DFT results

Task: estimate the r2SCAN result for CeMg4N4 (C2/m).
Answer: energy above the ground-state hull 88 meV/atom, crystal binding energy relative to isolated atoms 4.34 eV atom⁻¹ and calculated density 4.03 g/cm^3

Task: estimate the r2SCAN+rVV10 result for Cs2GeP2 (No. 72).
Answer: energy above the ground-state hull 0.0 meV/atom, crystal binding energy relative to isolated atoms 3.08 eV atom⁻¹ and calculated density 3.96 g/cm^3

Task: estimate the r2SCAN+rVV10 result for C24H38Cu4I6N4O4 (No. 2).
Answer: energy above the ground-state hull 188 meV/atom, crystal binding energy relative to isolated atoms 4.31 eV atom⁻¹, calculated density 2.70 g/cm^3 and ΔE_f with SOC -0.186 eV atom⁻¹

Q: What does r2SCAN+U give for W2VMnLi4O12 (No. 1)?
A: The energy above the ground-state hull is 41 meV/atom and the calculated density is 5.78 g/cm^3.

Task: estimate the r2SCAN+rVV10 result for C12H16Cd5Cl2N28O2 (No. 2).
Answer: energy above the ground-state hull 289 meV/atom, crystal binding energy relative to isolated atoms 4.32 eV atom⁻¹ and calculated density 2.61 g/cm^3

Q: What does r2SCAN+U give for Ce4CmO9 (No. 44) (remark: One compound that might be among its lowest competing phases, Ce16O27 (from the Materials Project, space group P1, with 86 atoms in its primitive cell), went uncalculated, so the energy above the hull may be too low)?
A: The energy above the ground-state hull is 31 meV/atom.

Task: estimate the r2SCAN result for potassium copper phosphate (No. 61).
Answer: energy above the ground-state hull 0.0 meV/atom, crystal binding energy relative to isolated atoms 4.80 eV atom⁻¹ and calculated density 3.20 g/cm^3

Task: estimate the r2SCAN+rVV10 result for Ta2Cu3K3Se8 (No. 15).
Answer: energy above the ground-state hull 0.0 meV/atom, crystal binding energy relative to isolated atoms 4.30 eV atom⁻¹, calculated density 5.02 g/cm^3 and ΔE_f with SOC -0.960 eV atom⁻¹

Q: What does r2SCAN+rVV10 give for C6H9ClN2O6P2 (No. 2)?
A: The energy above the ground-state hull is 221 meV/atom, the crystal binding energy relative to isolated atoms is 4.71 eV atom⁻¹ and the calculated density is 1.93 g/cm^3.

Q: What does r2SCAN give for PrBaLiO3 (No. 11) (remark: 4f levels left out)?
A: The energy above the ground-state hull is 18 meV/atom and the calculated density is 5.57 g/cm^3.

Q: What does r2SCAN give for Mg2La3Sb3O14 (No. 166)?
A: The energy above the ground-state hull is 7 meV/atom, the crystal binding energy relative to isolated atoms is 5.52 eV atom⁻¹, the calculated density is 6.08 g/cm^3 and the ΔE_f with SOC is -2.670 eV atom⁻¹.

Task: estimate the r2SCAN result for Sr4LiSi4N8F (No. 104).
Answer: energy above the ground-state hull 0.0 meV/atom, crystal binding energy relative to isolated atoms 5.32 eV atom⁻¹ and calculated density 4.18 g/cm^3